Task: estimate the DFT-HSE06 result for Rb2CaCrCl6 [I4/mmm].
Answer: computed band gap 3.06 eV

Q: What does DFT-PBEsol give for the (010) surface of Y2IrGe [P21/m] (8.2 Å film)?
A: The computed band gap is 0.00 eV.

Q: What does MS-PBEl give for TaHf2SSe5 [Cm]?
A: The computed band gap is 0.00 eV.

Task: estimate the DFT-PBEsol result for ScHfP2 [I41/amd].
Answer: computed band gap 0.00 eV

Task: estimate the DFT-r2SCAN result for LiAg3Pt2O6 [C2/m].
Answer: computed band gap 1.18 eV

Q: What does evGW0 give for BiSb3Te6 [R-3m]?
A: The computed band gap is 0.58 eV.
In experiments on BiSb3Te6 (alloy, R-3m), the band gap is 0.17 eV (FTIR absorption edge).

Q: What does DFT-HSE06 give for BiCuZrS4 [Imma]?
A: The computed band gap is 0.92 eV.

Task: estimate the HSE06+D3(BJ) result for HfSn2S6 [R-3] (P = 1.5 GPa).
Answer: computed band gap 1.24 eV